Task: estimate the r2SCAN result for In5AuSb6 (indium gold antimonide) in C222 (on the lattice of In5GaSb6).
Answer: calculated band gap 0.0 eV

Q: What does PBEsol+DMFT give for Ni substituting for Ru in VMnRuZn intermetallic in F-43m (1 in 8)?
A: The max. long-lived d moment (PM state) is 2.078 μ_B and the largest instantaneous d-shell magnetic moment is 2.742 μ_B.

Task: estimate the r2SCAN result for Ba2TaMoN5 (barium tantalum molybdenum nitride) in Cmc21 (at 600 K).
Answer: κL 1.7 W/(m K), lattice thermal conductivity κ_pure of isotopically pure material 1.7 W/(m K), lattice thermal conductivity at a grain size of 100 nm 1.5 W/(m K), phonon thermal diffusivity 0.74 mm²/s, CV 2.29 MJ/(m³ K) and heat-capacity-weighted relative anharmonic linewidth (% of phonon frequency) 5.5

Task: estimate the r2SCAN result for Hf2Al3 intermetallic in Fdd2.
Answer: CIE L* 77, color coordinate a* 1, colour coordinate b* 3 and chroma in the CIE L*a*b* colour space 3

Task: estimate the r²SCAN-L result for ordered Ta0.5Nb0.5Co2B2 in Cmmm.
Answer: formation energy -0.5 eV/atom

Q: What does HSE06 give for Hf4Ti2PdSb in Pm?
A: The calculated band gap is 0.0 eV.

Q: What does PBEsol give for A15 triniobium germanide (+1.5% uniaxial strain along [110], other dimensions held)?
A: The calculated band gap is 0.0 eV.
When unstrained Nb3Ge (Pm-3n) is measured, the band gap is 0 eV (a metal, no gap).

Task: estimate the PBEsol result for CaLaH5 (calcium lanthanum hydride) in P4/mmm.
Answer: V/N 11 Å3/atom